Compound; Symmetry; Case; Theory; Volume [Å³ per atom]; lab value
MnSbSiO8; C222_1; -; r2SCAN+rVV10; 15; -
BaPt2As2; C2/m; -; r²SCAN; 24; -
LaY2Pd; P4/mmm; -; r²SCAN; 28; -
SrO; P63/mmc; -2% biaxial strain in the (11-20) plane; PET-OMat-S+D3(BJ) (machine-learned potential); 16; unstrained SrO (Fm-3m): volume 17.18 Å³/atom (diffraction)
TaTi; P4/nmm; 2 + 2 superlattice; EAM (force field); 18; -
fergusonite lutetium orthotantalate; C2/c; -; r²SCAN; 12; LuTaO4 (P2/c): volume 11.92 Å³/atom (diffraction)
CdTiTeO6; P312; -; r2SCAN+D3(BJ); 12; -
Pb2SnS4; Cmmm; -; r2SCAN+rVV10; 28; -